First-principles data

[DFT (r2SCAN)] ordered Hf0.5Zr1.5C in P-3m1, trigonal: V/N = 17.1 Å3/atom
[r2SCAN+U shifted to the HSE06 gap] fluorite-type CoF2: static index of refraction (electronic only) = 1.62, high-frequency dielectric constant = 2.61, n(589 nm) = 1.63, V-number = 61, direct absorption onset at α = 1 μm⁻¹ = 5.85 eV, calculated energy difference ΔE (absorption onset minus band gap) = 0.19 eV [experiment: CoF2 (P42/mnm): refractive index = 1.547 (at 589 nm, greatest principal value); CoF2 (rutile, P42/mnm): electronic permittivity = 2.25 (single crystal, in the basal plane, 300 K, infrared reflectivity)]
[r2SCAN+rVV10] Ba2PtSi2O7 in P-421m, tetragonal, (001) face (remark: the crystal distorts in a learned potential): surface ionisation potential from a semi-local functional = 2.63 eV, CBM depth below vacuum (semi-local functional) = 0.53 eV
[DFT (r2SCAN)] TiMo2 in P-3m1, trigonal, (11-20) face, 8.8 Å film: surface energy σ = 2.62 J m-2
[r2SCAN+rVV10] amorphous Hf23.6Al11.6O64.7 (remark: a learned potential made the glass): electronic dielectric constant = 3.89, static dielectric constant = 16.1
[HSE06 with spin–orbit coupling] Ba2Ca2P2O in I4/mmm, tetragonal, electron carriers: max. power factor/τ (T = 300 K) = 3.0 ×10¹⁰ W/(m K² s), max. power factor/τ (T = 600 K) = 8.1 ×10¹⁰ W/(m K² s), max. power factor/τ (T = 900 K) = 14 ×10¹⁰ W/(m K² s)
[DFT (r2SCAN)] Zr6Sb2P in P-62m: (ρλ)_max (worst transport axis) = 26.0 ×10⁻¹⁶ Ω m²
[r2SCAN with HSE06 band edges] ordered inverse spinel Mg2TiO4, Li_Mg center, site 4c at 0.25 0.25 0.38, in the growth that favours it most: formation energy for E_F in the middle of the band gap = 0.47 eV
[r2SCAN+rVV10] RbAgMnSe2 in Cmme, orthorhombic: energy offset ΔE to the next same-spin valence band = 0.00 eV
[r2SCAN with HSE06 band edges] Wadsley–Roth Nb9O21(PO4) in I-4, tetragonal, V_Nb center, site 8g at 0.11 0.67 -0.0 (remark: By its imaginary polar vibration the perfect crystal would distort at 0 K, and these numbers are for the undistorted form): unpaired electron number in the q = +1 state = 0.00, unpaired electron number in the q = 0 state = 1, unpaired electron number in the q = -1 state = 2, unpaired electron number in the q = -5 state = 0.00
[DFT (r2SCAN)] BeCdGe2P4 in I-4, tetragonal: r2SCAN-calculated ε_inf = 10.36
[hybrid DFT (HSE06)] CaY2BeO5 in Pnma, orthorhombic: calculated smallest valence-to-conduction band separation at the same k-point = 4.78 eV
[r2SCAN+rVV10] C5H9N3O2 in P21/c, monoclinic: E_f = -0.31 eV per atom
[DFT (r2SCAN)] Ba3Pt4Ga2 in C2/m: nearest-neighbour Pt–Ga distance = 2.47 angstrom, nearest-neighbour Ba–Pt distance = 3.15 angstrom
[DFT (r2SCAN)] TlAgPuS3 in Cmcm, orthorhombic: effective mass of electrons = 6.80 m₀
[SevenNet-l3i5 (machine-learned potential)] YC in Fm-3m: V/N = 16.5 Å3/atom